{"formula": "1T-Ta2CS2", "xc": "r²SCAN+rVV10", "remark": "metallic, and in good metals electrons carry most of the heat", "electronic thermal conductivity at room temperature from the Wiedemann–Franz law (PBEsol+SOC) [W/(m K)]": 16, "bulk modulus divided by modulus of rigidity": 1.50, "v_l [km s⁻¹]": 4.02, "S-wave velocity V_S [km s⁻¹]": 2.39, "mean sound velocity v_m [km s⁻¹]": 2.64, "Debye temperature (Θ_D) [K]": 312, "theoretical minimum κ_L [W/(m K)]": 0.77}
{"formula": "ScAgGa", "sg": "Imm2, No. 44", "xc": "r2SCAN", "remark": "metallic, and in good metals electrons carry most of the heat", "Wiedemann–Franz electronic thermal conductivity at room temperature [W/(m K)]": 31, "bulk modulus divided by modulus of rigidity": 1.87, "v_l [km s⁻¹]": 4.90, "S-wave velocity V_S [km s⁻¹]": 2.74, "mean sound velocity v_m [km s⁻¹]": 3.05, "Debye temperature (Θ_D) [K]": 343, "theoretical minimum κ_L [W/(m K)]": 0.83}
{"formula": "δ′-NbN", "sg": "P63/mmc", "case": "at 300 K", "xc": "r2SCAN", "remark": "metallic, and in good metals electrons carry most of the heat; the lattice part leaves out scattering by electrons, so may be too high", "Wiedemann–Franz electronic thermal conductivity at room temperature [W/(m K)]": 41, "κ_L [W/(m K)]": 150, "lattice contribution to thermal conductivity in the isotopically pure limit [W/(m K)]": 150, "lattice thermal conductivity including grain-boundary scattering (100 nm grains) [W/(m K)]": 50, "phonon thermal diffusivity [mm²/s]": 52, "ρc_v [MJ/(m³ K)]": 2.88, "heat-capacity-weighted phonon–phonon linewidth in per cent of frequency": 0.29, "observed": "NbN (cubic, Fm-3m): thermal conductivity = 4.3 W/(m K)"}
{"formula": "LaNi2Si2", "sg": "I4/mmm", "xc": "r2SCAN", "remark": "metallic, and in good metals electrons carry most of the heat", "Wiedemann–Franz electronic thermal conductivity at room temperature [W/(m K)]": 28, "bulk modulus divided by modulus of rigidity": 1.94, "v_l [km s⁻¹]": 5.74, "S-wave velocity V_S [km s⁻¹]": 3.17, "mean sound velocity v_m [km s⁻¹]": 3.53, "Debye temperature (Θ_D) [K]": 415, "theoretical minimum κ_L [W/(m K)]": 1.0}
{"formula": "ZrTiZnIn", "sg": "P4mm, No. 99", "xc": "r2SCAN", "remark": "metallic, and in good metals electrons carry most of the heat", "Wiedemann–Franz electronic thermal conductivity at room temperature [W/(m K)]": 14, "bulk modulus divided by modulus of rigidity": 1.90, "v_l [km s⁻¹]": 4.98, "S-wave velocity V_S [km s⁻¹]": 2.77, "mean sound velocity v_m [km s⁻¹]": 3.09, "Debye temperature (Θ_D) [K]": 346, "theoretical minimum κ_L [W/(m K)]": 0.83}
{"formula": "LaRhIn5", "sg": "P4/mmm, No. 123", "xc": "r2SCAN", "remark": "metallic, and in good metals electrons carry most of the heat", "Wiedemann–Franz electronic thermal conductivity at room temperature [W/(m K)]": 52, "bulk modulus divided by modulus of rigidity": 1.76, "v_l [km s⁻¹]": 4.00, "S-wave velocity V_S [km s⁻¹]": 2.27, "mean sound velocity v_m [km s⁻¹]": 2.53, "Debye temperature (Θ_D) [K]": 260, "theoretical minimum κ_L [W/(m K)]": 0.57, "observed": "Debye temperature = 245 K (calorimetric, specific heat)"}
{"formula": "HoRh2B2C", "sg": "I4/mmm, No. 139", "xc": "r2SCAN", "remark": "metallic, and in good metals electrons carry most of the heat", "Wiedemann–Franz electronic thermal conductivity at room temperature [W/(m K)]": 38, "bulk modulus divided by modulus of rigidity": 4.09, "v_l [km s⁻¹]": 5.59, "S-wave velocity V_S [km s⁻¹]": 2.40, "mean sound velocity v_m [km s⁻¹]": 2.71, "Debye temperature (Θ_D) [K]": 351, "theoretical minimum κ_L [W/(m K)]": 1.1}
{"formula": "MgNiP", "sg": "P4/nmm", "xc": "r2SCAN", "remark": "metallic, and in good metals electrons carry most of the heat", "Wiedemann–Franz electronic thermal conductivity at room temperature [W/(m K)]": 27, "bulk modulus divided by modulus of rigidity": 1.88, "v_l [km s⁻¹]": 6.64, "S-wave velocity V_S [km s⁻¹]": 3.71, "mean sound velocity v_m [km s⁻¹]": 4.13, "Debye temperature (Θ_D) [K]": 510, "theoretical minimum κ_L [W/(m K)]": 1.3}
{"formula": "Ti4GaC2As", "sg": "P-6m2", "xc": "r2SCAN", "remark": "metallic, and in good metals electrons carry most of the heat", "Wiedemann–Franz electronic thermal conductivity at room temperature [W/(m K)]": 22, "bulk modulus divided by modulus of rigidity": 1.72, "v_l [km s⁻¹]": 7.13, "S-wave velocity V_S [km s⁻¹]": 4.08, "mean sound velocity v_m [km s⁻¹]": 4.54, "Debye temperature (Θ_D) [K]": 568, "theoretical minimum κ_L [W/(m K)]": 1.5}
{"formula": "FePt2", "sg": "I4/mmm, No. 139", "xc": "r2SCAN", "remark": "metallic, and in good metals electrons carry most of the heat", "electronic thermal conductivity at room temperature from the Wiedemann–Franz law (PBEsol) [W/(m K)]": 170, "bulk modulus divided by modulus of rigidity": 2.75, "v_l [km s⁻¹]": 4.50, "S-wave velocity V_S [km s⁻¹]": 2.23, "mean sound velocity v_m [km s⁻¹]": 2.50, "Debye temperature (Θ_D) [K]": 306, "theoretical minimum κ_L [W/(m K)]": 0.84}
{"formula": "V3N2", "sg": "R-3c, No. 167", "xc": "r2SCAN", "remark": "metallic, and in good metals electrons carry most of the heat", "Wiedemann–Franz electronic thermal conductivity at room temperature [W/(m K)]": 13, "bulk modulus divided by modulus of rigidity": 2.19, "v_l [km s⁻¹]": 8.83, "S-wave velocity V_S [km s⁻¹]": 4.71, "mean sound velocity v_m [km s⁻¹]": 5.26, "Debye temperature (Θ_D) [K]": 734, "theoretical minimum κ_L [W/(m K)]": 2.2}
{"formula": "BaZnSi", "sg": "P63/mmc", "xc": "r2SCAN", "remark": "metallic, and in good metals electrons carry most of the heat", "Wiedemann–Franz electronic thermal conductivity at room temperature [W/(m K)]": 12, "bulk modulus divided by modulus of rigidity": 1.39, "v_l [km s⁻¹]": 4.47, "S-wave velocity V_S [km s⁻¹]": 2.71, "mean sound velocity v_m [km s⁻¹]": 2.99, "Debye temperature (Θ_D) [K]": 297, "theoretical minimum κ_L [W/(m K)]": 0.61}
{"formula": "Y3NiAl5", "sg": "P-62m, No. 189", "xc": "r2SCAN", "remark": "metallic, and in good metals electrons carry most of the heat", "Wiedemann–Franz electronic thermal conductivity at room temperature [W/(m K)]": 30, "bulk modulus divided by modulus of rigidity": 1.33, "v_l [km s⁻¹]": 6.41, "S-wave velocity V_S [km s⁻¹]": 3.93, "mean sound velocity v_m [km s⁻¹]": 4.34, "Debye temperature (Θ_D) [K]": 476, "theoretical minimum κ_L [W/(m K)]": 1.1}
{"formula": "Nb6RuIn", "sg": "Pm-3, No. 200", "xc": "r2SCAN", "remark": "metallic, and in good metals electrons carry most of the heat", "Wiedemann–Franz electronic thermal conductivity at room temperature [W/(m K)]": 13, "bulk modulus divided by modulus of rigidity": 2.37, "v_l [km s⁻¹]": 5.73, "S-wave velocity V_S [km s⁻¹]": 2.98, "mean sound velocity v_m [km s⁻¹]": 3.33, "Debye temperature (Θ_D) [K]": 381, "theoretical minimum κ_L [W/(m K)]": 0.96}
{"formula": "hcp Ag", "sg": "P63/mmc", "xc": "r2SCAN", "remark": "metallic, and in good metals electrons carry most of the heat", "Wiedemann–Franz electronic thermal conductivity at room temperature [W/(m K)]": 380, "bulk modulus divided by modulus of rigidity": 3.46, "v_l [km s⁻¹]": 3.72, "S-wave velocity V_S [km s⁻¹]": 1.70, "mean sound velocity v_m [km s⁻¹]": 1.91, "Debye temperature (Θ_D) [K]": 220, "theoretical minimum κ_L [W/(m K)]": 0.59, "observed": "Ag (Fm-3m): transverse speed of sound = 1.6 km/s (isotropic), mean speed of sound = 1.817 km/s (Debye average of CRC Handbook measured speeds), Debye temperature = 225 K (compiled low-temperature limit); Ag (fcc): longitudinal speed of sound = 3650 m/s (mode not stated in source)"}